Simulation summary

According to PBE, Os (space group P63/mmc) has a cell volume per atom of 14.3 Å3/atom. Experiment gives it a volume of 13.99 Å³/atom (diffraction).
At the rev-vdW-DF2 level, B2 TiAl (space group Pm-3m) shows a cell volume per atom of 15.9 Å3/atom.
At the PBEsol level, Ni1 Pd1 (space group P4/nmm) shows a cell volume per atom of 12.6 Å3/atom.
At the r²SCAN+D3(BJ) level, Mg1 Se2 Sr1 (space group P4/mmm) shows a cell volume per atom of 25.9 Å3/atom.
According to r²SCANh, Ba2 Co1 O6 Ru1 (space group P63mc) has a cell volume per atom of 13.1 Å3/atom.
At the PBEsol level, AlSb (space group F-43m) shows a cell volume per atom of 29.2 Å3/atom. Measurements on it find a volume of 28.86 Å³/atom (diffraction).
At the r2SCAN level, TiCrH4 (space group R-3m) shows a cell volume per atom of 7.0 Å3/atom.
At the PET-OMat-S (machine-learned potential) level, Al1 As3 Ga2 (space group I-4m2) shows a cell volume per atom of 23.7 Å3/atom.
According to PBE, layered LiCoO2 has a cell volume per atom of 8.3 Å3/atom. Measurements on it find a volume of 8.04 Å³/atom (298 K, diffraction).
At the HSE06 level, In1 O8 Rb1 W2 (space group P-3m1) shows a cell volume per atom of 19.5 Å3/atom. In experiments on it, the volume is 18.70 Å³/atom (diffraction).
At the PBE level, Br1 Tl1 (space group F-43m) shows a cell volume per atom of 52.8 Å3/atom. Measurements on Br1 Tl1 (Pm-3m) find a volume of 31.52 Å³/atom (diffraction).
According to PBEsol, Ag4 Bi1 Mg4 Sb3 (space group P-43m) has a cell volume per atom of 23.0 Å3/atom.
According to PBEsol, Ga8 Pt3 Zn1 (space group Pm-3m) has a cell volume per atom of 17.4 Å3/atom.
According to r2SCAN, Cl5 Nb1 O1 Rb2 (space group Pc) has a cell volume per atom of 28.2 Å3/atom.
At the r²SCAN+rVV10 level, Br4 Zr1 (space group P2/c) shows a cell volume per atom of 32.1 Å3/atom.
At the PET-MAD-S 1.6 (machine-learned potential) level, Al1 Mg10 Tl1 (space group C2) shows a cell volume per atom of 22.1 Å3/atom.
At the r²SCAN+rVV10 level, F6 Hg3 Nb1 (space group P-31m) shows a cell volume per atom of 16.4 Å3/atom.
At the HSEsol level, NbS4 (space group C2) shows a cell volume per atom of 25.1 Å3/atom.
At the PBE level, Ba7Au5P7 (space group P-6m2) (no spin) shows a cell volume per atom of 27.7 Å3/atom.
At the r2SCAN level, BiHg2F5 (space group Cm) shows a cell volume per atom of 17.7 Å3/atom.
At the r²SCAN+D4 level, Cu3(TeO3)2F2 (space group C2/m) shows a cell volume per atom of 13.6 Å3/atom.
According to CHGNet 0.3.0 (machine-learned potential), BaAl2HfO6 (space group P4/mmm) (at 5 GPa) has a cell volume per atom of 10.4 Å3/atom.
At the r2SCAN level, CsN5 (space group I4cm) shows a cell volume per atom of 17.9 Å3/atom.
At the PET-MAD-S 1.6 (machine-learned potential) level, galena (PbS) (+3% biaxial strain parallel to (111)) shows a cell volume per atom of 27.5 Å3/atom. When unstrained PbS (Fm-3m) is measured, the volume is 25.86 Å³/atom (120 K, diffraction).